First-principles data

In4AlP4Sb [R3m] was studied in PET-OMat-S (machine-learned potential) (remark: without LO-TO splitting), where its ω_max(Γ) equals 413 cm-1.

Within r2SCAN+U, CaV3O6 [P42/nmc] is found to have a maximum local moment m_max of 1.60 μB, a net magnetization of 0.56 T, an absolute spin polarisation at the Fermi level of 100 % and an E(lowest non-FM order) − E(FM) of 11 meV per magnetic atom.

CaY(BO3)2 [R-3] was studied in r²SCAN, where its shear modulus of elasticity equals 40.0 GPa, its Young modulus equals 106 GPa, its Poisson ratio equals 0.33, its density equals 3.33 g/cc, its bulk modulus (K) equals 97.8 GPa and its A_U equals 1.4.

When unstrained Mo (Im-3m) is measured, the volume is 15.59 Å³/atom (diffraction). Within AM05, Mo [Im-3m] (-1.5% biaxial strain in the (111) plane) is found to have a volume per atom of 15.1 Å3/atom.

BaAg6In6 [Immm] was studied in r²SCAN, where its EFG tensor eigenvalue V_zz for Ba equals -2.70 ×10²¹ V/m², its EFG asymmetry parameter η at the Ba site equals 0.91, its magnitude of e²qQ/h at the Ba site equals 15.4 MHz and its maximum barium nuclear quadrupole resonance (NQR) frequency equals 8.71 MHz.

Within r²SCAN, Rh2TaSn [I4/mmm] is found to have a Bader volume averaged over Rh sites of 17.2 Å³, a Bader volume averaged over Ta sites of 13.6 Å³ and a Bader volume averaged over Sn sites of 16.3 Å³.

Within LDA, Rb2ZrBr6 [I4/m] is found to have an average electronic part of the relative permittivity of 3.691, a n_avg (long-wavelength limit, mean over directions) of 1.921 and a birefringence (n_e − n_o) of -0.005.

Within r2SCAN+U, CaCo2(P2O7)2 [P1] is found to have a formation energy per atom of -2.28 eV/atom.

Pd5Ga [Cmmm] was studied in r²SCAN, where its interband part of Im ε(ω) at a photon energy of 0.5 eV equals 83, its interband part of Im ε(ω) at a photon energy of 0.75 eV equals 60, its interband part of Im ε(ω) at a photon energy of 1 eV equals 47, its interband part of Im ε(ω) at a photon energy of 1.25 eV equals 41, its interband part of Im ε(ω) at a photon energy of 1.5 eV equals 30 and its interband part of Im ε(ω) at a photon energy of 2 eV equals 17.

FeZrTaO6 [P42nm] was studied in r2SCAN+U, where its Weiss temperature equals -24 K.

Zn2CdSe2Te [Cmc21] was studied in r2SCAN+D4, where its lowest zone-center optical phonon frequency (negative if imaginary) equals 39.98 cm-1, its average electronic part of the relative permittivity equals 6.828 and its n_avg (long-wavelength limit, mean over directions) equals 2.613.

Within r²SCAN, IrSn2 in contact with AlN(000-1) is found to have a specific interfacial energy of 2.25 J/m^2.

Ir8Ge [I4/mmm] was studied in PET-OMat-S (machine-learned potential), where its volume per atom equals 14.6 Å3/atom.

Within r²SCAN, CaAg2HfF8 [Pmmm] is found to have a K/μ of 2.80, a longitudinal sound velocity v_L of 4.45 km s⁻¹, a sound velocity v_T (shear mode) of 2.19 km s⁻¹, a v_m of 2.46 km s⁻¹, a θ_D of 305 K and a minimum lattice thermal conductivity κ_min of 0.85 W m-1 K-1.

Within Boltzmann equation in r2SCAN+U, MgMn(CO3)2 [R-3] (temperature: 300) is found to have a r2SCAN+U BTE mode-averaged phonon linewidth normalized by frequency at 300 K of 1.38 % and a wave-like tunneling fraction of the lattice thermal conductivity at 300 K from the Boltzmann transport equation with r2SCAN+U of 3.73 %.

Within vdW-DF-C09, GaAlN2 [Pmmn] (-2% biaxial strain in the (100) plane) is found to have a volume per atom of 8.8 Å3/atom.